Computed values

When Tl3YSb2S6 (C2/m) is calculated with r2SCAN+rVV10, the energy above the ground-state hull is 26 meV per atom, the energy of cohesion is 3.79 eV per atom, the density is 6.15 g/cm³ and the formation energy E_f calculated with spin–orbit coupling (SOC) is -0.790 eV per atom. When the (11-23) face of calcium zirconium oxide Ca₂Zr₇O₁₆ (R-3) (top layer 5 O, then 3 O) is calculated with r2SCAN meta-GGA, the surface energy is 0.97 J m-2. When CoIrAl (F-43m) (spins 120° spiral) is calculated with rVV10, the D(E) averaged from about 0.4 eV below to about 0.4 eV above EF is 1.072 states/eV per atom, the highest spin moment of any atom is 1.708 μ_B and the ΔE with respect to the parallel-spin start is 125.0 meV per Co atom. When the lanthanum platinum oxide La₄PtO₇ (C2/m) is calculated with r2SCAN meta-GGA, the stiffness coefficient c46 is -18.5 GPa. When Mg₂SrBa₃Si₄O₁₄ (Cm) (+2% strain applied along the [010] axis) is calculated with PET-OMAD-S (machine-learned potential), the atomic volume is 14.9 Å^3/atom. We ran r2SCAN meta-GGA on intermetallic Sr₃Mg₂In (P-3m1) and found that its magnetic moment is 0.00 Bohr magnetons per atom. We ran r2SCAN meta-GGA on the strontium aluminum tungsten oxide Sr₄Al₆WO₁₆ (I-4) and found that its density is 3.71 g/cm³, its energy above the convex hull of competing phases is 12 meV per atom and its energy of cohesion is 6.26 eV per atom. When Al (111) [Fm-3m]/FeNi₃ (111) [Pm-3m] is calculated with r2SCAN+rVV10, the work of interfacial separation is 3.74 J m-2, the minimum distance across the interface d_min is 2.31 Å and the contact potential difference (CPD) is -0.999 eV. When Ti4C2O (C2/m) is calculated with r2SCAN meta-GGA, the density is 4.85 g/cm³, the energy above the convex hull of competing phases is 87 meV per atom, the energy of cohesion is 6.66 eV per atom and the DOS at EF is 0.41 per eV per atom. When nickel diselenide (NiSe₂) (P6₃mc) is calculated with r2SCAN+D3(BJ), the density is 6.483 g/cm³, the mean nearest-neighbour (NN) spacing is 2.374 Å, the lattice parameter along the a axis is 3.517 Å, the c is 10.36 Å and the ⟨dNN⟩ (Se site, 3-fold coordination) is 2.374 Å. When NiSe2 (Pa-3) is measured, the density is 6.7948 g/cm³ (300 K). We ran r2SCAN+rVV10 with HSE06 band edges on interstitial Zr in Cu2ZrTe3 (C2/m) (in the growth that favours it most) (remark: further charges may be stable) and found that its formation energy at the VBM for charge state +3 is 2.09 eV and its formation energy at the VBM for charge state +2 is 2.31 eV. When the ytterbium copper iron oxide YbCu₃Fe₄O₁₂ (Im-3) is calculated with r2SCAN+U, the atomic volume is 10.0 Å^3/atom. As measured, it has a volume of 9.75 Å³/atom (300 K, diffraction).